Computed values

- wurtz-kesterite Li2ZnSnS4: r²SCAN+rVV10 theoretical bandgap 2.70 eV; vs experimental value: band gap 2.87 eV (powder, diffuse reflectance)
- chrome carbide (space group Cmcm), uniaxially strained by +2.4% along [010]: optB86b-vdW theoretical bandgap 0.00 eV; vs experimental value: unstrained Cr3C2 (Pnma): band gap 0 eV (metallic, no gap)
- C15H15NO3 (space group P21): DFT-HSE06 theoretical bandgap 5.12 eV
- YAl2N3 (space group Cmc21): an optimally tuned hybrid with spin-orbit coupling theoretical bandgap 3.89 eV
- MoRu4Co (space group R3), biaxial ε_∥ = -0.8%, (0001) plane: r²SCAN+rVV10 theoretical bandgap 0.00 eV
- AgInTe2 (space group P-4m2): GW (G0W0@r²SCAN) theoretical bandgap 0.49 eV; vs experimental value: AgInTe2 (I-42d): band gap 1.04 eV
- Ga4Se3 (space group Pnnm): DFT-HSE06 theoretical bandgap 1.21 eV
- Zr2PdAu3Al2 (space group P3m1): SOGGA theoretical bandgap 0.00 eV
- Ti5Co2Zn4 (space group Pbam): DFT-r2SCAN theoretical bandgap 0.00 eV
- Zr3Pt2NiSi3 (space group Imm2), in the unit cell of Ti3Pt2NiSi3: DFT-HSE06 theoretical bandgap 1.40 eV
- Os4Pd5 (space group I4/mmm): DFT-HSE06 theoretical bandgap 0.00 eV
- Li4TaNb3O12 (space group R3): DFT-HSE06 theoretical bandgap 5.04 eV; vs experimental value: LiNb0.75Ta0.25O3 (alloy, R3c): band gap 4.1 eV (diffuse reflectance)
- RbK4CuSb2 (space group R-3m): DFT-HSE06 theoretical bandgap 1.40 eV
- YTaN2 (space group P63/mmc): DFT-r2SCAN theoretical bandgap 0.00 eV
- MgGaTiO4 (space group P4122): DFT-HSE06 theoretical bandgap 2.50 eV
- Sc4SiSe3 (space group P2/c): DFT-r2SCAN theoretical bandgap 0.00 eV
- Sr2Ag (space group Pnnm): DFT-r2SCAN theoretical bandgap 0.00 eV
- La3BeCrS7 (space group P63): DFT-HSE06 theoretical bandgap 2.16 eV
- ilmenite-type MnGeO3 (space group R-3): DFT-HSE06 theoretical bandgap 3.56 eV
- Cs2Hg3I8 (space group Cm), cell and ions relaxed in r2SCAN+rVV10: HSE06 with spin-orbit coupling theoretical bandgap 2.31 eV
- K3Cr(CN)6 (space group P21/c): DFT-HSE06 theoretical bandgap 4.63 eV
- Zn2PBr (space group I-42d): DFT-r2SCAN theoretical bandgap 2.34 eV
- lead aluminate (space group P21): an optimally tuned hybrid with spin-orbit coupling theoretical bandgap 5.54 eV
- FePd2Pt (space group P4/mmm): DFT-HSE06 theoretical bandgap 0.00 eV
- tellurium trioxide (space group P-421c): TPSSh theoretical bandgap 1.30 eV; vs experimental value: TeO3 (VF3-type rhombohedral (phase I, beta-TeO3), R-3c): band gap 3.25 eV (powder)
- LuV0.25Cr0.75O3 (space group Pnma), chemically disordered alloy: DFT-HSE06 theoretical bandgap 3.05 eV
- Au2InScSe3S (space group P1): DFT-PBEsol theoretical bandgap 0.80 eV
- Dy4N2Te3 (space group P21/c): DFT-HSE06 (remark: 4f levels left out) theoretical bandgap 2.22 eV
- calcium orthostannate (space group I4/mmm): DFT-HSE06 theoretical bandgap 4.55 eV; vs experimental value: Ca2SnO4 (Pbam): band gap 5.05 eV
- lithium yttrium iodide (space group C2): DFT-HSE06 theoretical bandgap 4.06 eV
- UBr3Cl (space group C2/m): DFT-HSE06 theoretical bandgap 2.67 eV
- Fe3Co (space group Immm), (010) in-plane biaxial strain of +4.5%, no out-of-plane cell relaxation: DFT-PBEsol theoretical bandgap 0.00 eV